First-principles data

When HfTa$_2$N$_4$ in Cmcm is calculated with HSE06, the computed band gap is 0.00 eV.

We ran r²SCAN on SrPt$_2$ZnAl in I$\bar{4}$m2 and found that its computed band gap is 0.00 eV.

When K$_3$InF$_6$ in Pn$\bar{3}$ is calculated with r²SCAN, the computed band gap is 6.31 eV.

When Na$_3$WO$_3$F$_3$ in R3 is calculated with r²SCAN, the computed band gap is 5.04 eV.

When MnTiBr$_6$ in R$\bar{3}$ is calculated with SCAN, the computed band gap is 1.19 eV.

We ran HSE06 on KPH in P1 (uniaxial strain ∥ [100]: -1.5%) and found that its computed band gap is 2.72 eV.

When CsTbGeS$_4$ in P2$_1$ is calculated with HSE06 (remark: 4f levels left out), the computed band gap is 3.49 eV.

When afwillite (Ca$_3$Si$_2$O$_6$(OH)$_2$·2H$_2$O) is calculated with DD-RSH-CAM, the computed band gap is 8.96 eV.

We ran HSE06 on CaYAl$_3$O$_7$ in Cmm2 and found that its computed band gap is 5.94 eV.

When Ag$_6$VF$_{12}$ in P$\bar{1}$ is calculated with r2SCANh, the computed band gap is 1.22 eV.

When TlCu2Br3 in Cmcm is calculated with HSE06, the computed band gap is 3.17 eV.

When Pr2TeO6 in P212121 is calculated with HSE06 (remark: 4f levels left out), the computed band gap is 5.01 eV. Experiment gives Pr2TeO6 (P212121) a band gap of 3.7 eV (powder, diffuse reflectance).

When PdNi$_2$Al$_3$ in P4/mmm is calculated with HISS, the computed band gap is 0.00 eV.

When a (100)-oriented slab of SrPd$_2$InSn (≈9-Å-thick layer, indices in the ordered crystal's lattice basis) is calculated with r²SCAN, the computed band gap is 0.00 eV.

We ran r2SCAN+rVV10 on Cs$_3$KAu$_2$Sb$_2$ in Pm and found that its computed band gap is 1.17 eV.

When the (11$\bar{2}$0) face of Rb$_2$K$_2$CdP$_2$ in R$\bar{3}$m (14.5 Å thin film) is calculated with HSE06, the computed band gap is 0.94 eV.

When CrMnCoSi in F$\bar{4}$3m is calculated with r²SCAN, the computed band gap is 0.00 eV.

When Y$_2$HfO$_3$ in I4/mmm (using the Y$_2$HfN$_3$ cell parameters) is calculated with HISS, the computed band gap is 0.00 eV.

When the (1 1 0) face of zircon-type hafnium silicate (7.0 Å thin film) is calculated with PBE0@PBE, the computed band gap is 6.86 eV. In the lab, bulk HfSiO4 (amorphous) shows a band gap of 6.0 eV.

When C$_8$H$_4$O$_4$Sn in C2 is calculated with HSE06, the computed band gap is 3.42 eV.

We ran B3LYP on CsBa$_2$SnS$_4$Cl in P2$_1$/c (geometry from r2SCAN plus rVV10 nonlocal correlation) and found that its computed band gap is 4.07 eV. As measured, CsBa2SnS4Cl (α, monoclinic) has a band gap of 2.6 eV.

We ran HSE06 on ScHfRuCo in F$\bar{4}$3m and found that its computed band gap is 0.00 eV.

We ran r2SCANh on C4H5NO3 in P212121 and found that its computed band gap is 5.55 eV.

When Sc$_2$Co$_2$AgZn$_5$ in P4/mbm is calculated with r²SCAN, the computed band gap is 0.00 eV.

We ran HSE06 on CsTlAgCl$_3$ in P2$_1$/m and found that its computed band gap is 4.09 eV.

We ran HSE06 on K$_2$Th(AsO$_4$)$_2$ in P2$_1$/c and found that its computed band gap is 6.18 eV.

When CsCuSe in Cmcm is calculated with DD-PBE0, the computed band gap is 3.45 eV.

When δ-Pd$_2$Al$_3$ in P$\bar{3}$m1 is calculated with optB88-vdW, the computed band gap is 0.00 eV.

When HfNi5 in Cmmm is calculated with HSEsol, the computed band gap is 0.00 eV.

When CdCuOS in P4/nmm (-0.75% equibiaxial strain in (100)) is calculated with HSE06, the computed band gap is 0.00 eV.

We ran r2SCAN+U on BiCu$_3$Cr$_4$O$_{12}$ in Im$\bar{3}$ and found that its computed band gap is 0.00 eV.

We ran HSE06 on a (10$\bar{1}$0)-oriented slab of Ba$_2$LaAg$_6$ (film thickness ca. 7 Å, Miller–Bravais indices {11-20} in the hexagonal parent, Hg substitution at the outermost Ag positions) and found that its computed band gap is 0.00 eV.